- monoclinic Na2AgNiF6 [P21/c]: r2SCAN+U net moment 0.10 μB/atom
- BaCrS2 [P4/nmm], (100) surface, 11.4 Å film: DFT-r2SCAN net moment 1.00 μB/atom
- cubic Rb2LaPuO6 [Fm-3m]: r2SCAN+U net moment 0.00 μB/atom
- monoclinic Pu2Br3F [C2/m]: r2SCAN+U net moment 2.00 μB/atom
- rhombohedral SrCd3O4 [R-3c]: PBE0 net moment 0.00 μB/atom
- cubic NbVF6 [Fm-3m]: r2SCAN+U net moment 0.00 μB/atom
- VPt3 [Pm-3m]: r2SCAN+rVV10 (remark: doubtful) net moment 0.32 μB/atom; vs expt.: saturation moment per atom = 0.025 μB (4.2 K, high-field magnetization to 150 kOe)
- orthorhombic Cr2SiO4 [Fddd]: DFT-HSE06 net moment 0.00 μB/atom
- tetragonal Fe3Ir [P4/mmm], +1.2% (001) biaxial strain: TM net moment 2.25 μB/atom
- YPdPt2 [P4/mmm]: DFT (LDA) net moment 0.00 μB/atom
- (10-10)-oriented rhombohedral AuCoS2 surface [R-3m], 3.8 Å thick film: PBEsol+SOC net moment 0.05 μB/atom
- BaZnF4 [Cmc21]: rev-vdW-DF2 net moment 0.00 μB/atom